Calculated properties

## Mn2 O9 Rb2 Te2 (space group No. 160)
r2SCAN+U results
D_calc: 4.89 g/cm^3

## hcp titanium, (0001) biaxial strain, ε = +1.5%
PW91 results
electronic DOS in a window of about ±0.2 eV centered on the Fermi energy: 1.116 states/eV per atom
average Fermi velocity: 2.649 10⁵ m/s
free-carrier plasma energy averaged over all directions: 3.880 eV
intraband plasma energy for polarisation parallel to the basal plane: 3.923 eV
unscreened plasma frequency along c: 3.791 eV
orientation-averaged ρλ product: 11.54 10⁻¹⁶ Ω m²
experiment: unstrained Ti (P63/mmc): plasma energy 2.52 eV (Drude fit by eye to infrared optical constants)

## Ag1 Cs1 Te1 (space group No. 63)
r2SCAN+rVV10 results
computed band-gap energy: 2.03 eV

## TaNbCN (space group P3m1), neutral O interstitial, 36-atom cell, from the pure elements
MACE-MPA-0 (machine-learned potential) results
E_f: 0.38 eV